Simulation summary

compound	space group	lab value	theory	result
Y5V2O12	P-1	-	r2SCAN+U	G 78 GPa; Young's modulus 200 GPa
Mn3PtS8	R-3m	-	r2SCAN+rVV10	G 22.6 GPa; Young's modulus 56.9 GPa; transverse contraction ratio 0.26; mass per unit volume 4.51 g/cm^3; hydrostatic bulk modulus 30.5 GPa; A_U 6.2
molybdenum phosphide (MoP)	I4_1md	MoP (WC-type hexagonal, P-6m2): bulk modulus 213 GPa (powder, 300 K, high-pressure synchrotron XRD); MoP (hexagonal, P-6m2): density 7.34 g/cm³ (298 K)	r2SCAN	G 124 GPa; Young's modulus 315 GPa; transverse contraction ratio 0.27; mass per unit volume 7.29 g/cm^3; hydrostatic bulk modulus 229 GPa; A_U 0.24
GeHgS	Pmmn	-	r2SCAN+rVV10	G 9 GPa; Young's modulus 25 GPa